Simulation summary

Compound, Space group, Case, Functional, Calculated band gap E_g [eV], observed
Au2C2N2SSe, "Pm, No. 6", -, r2SCAN, 2.0, -
Zn5S3SeTe, R3m, -, HSE06, 1.2, -
Ga5P3STe2, "Pmm2, No. 25", -, HSE06, 1.7, -
BaSrPdSi, R3m, -, r2SCAN+rVV10, 0.0, -
MgO, Fm-3m, -, HSE06+D3, 7.0, band gap 7.8 eV
Hf3GeO8, Pmmm, -, mBJ, 3.4, -
AgIn2Sn2, "P-3m1, No. 164", -, HSE06, 0.0, -
Au2Bi2KNa3, "Pm, No. 6", -, HSE06, 0.7, -
AsIn4P3, "P-43m, No. 215", lattice fixed to that of In4P3Sb, r2SCAN, 0.5, -
AlIn2 (010), "Fddd, No. 70", film thickness 4.8 Å, HSE06, 0.0, -
Fe12GaSi3, "R-3m, No. 166", -, r2SCAN, 0.0, -
Ti6PdIn, Pm-3, -, r2SCAN+SOC, 0.0, -
Bi4O11V2, "C2, No. 5", -, HSE06, 2.7, -
Mo3S3Se2Te, "Cm, No. 8", -1.5% equibiaxial strain in (001), SCAN0, 2.1, -
AuPSe3Sn, "P-1, No. 2", -, HSE06, 1.1, -
BeCrCs2Se4, "Fddd, No. 70", -, HSE06, 1.5, -
AgCCa3, "P-1, No. 2", -, HSE06, 0.0, -
F12Ni3Rb4Tl, "Im-3m, No. 229", -, r2SCAN+U, 0.6, -
PdSi4O9N2, P-1, -, r2SCAN+rVV10, 2.1, -
Ni3O6Te, "R3, No. 146", -, LDA, 0.0, "band gap 2.6 eV (single crystal, optical transmittance)"
BaO6SrWZn, "F-43m, No. 216", -, HSE06, 4.5, "BaO6SrWZn (Fm-3m): band gap 3.5 eV (powder, 295 K, diffuse reflectance)"
SrAuScTe3, Pnma, -, r2SCAN+rVV10, 0.6, -
AlRhRuTi, "F-43m, No. 216", +1.2% equibiaxial strain in (110), LDA, 0.0, -
BeZn4SSe4, R3m, -, OFR2, 1.9, -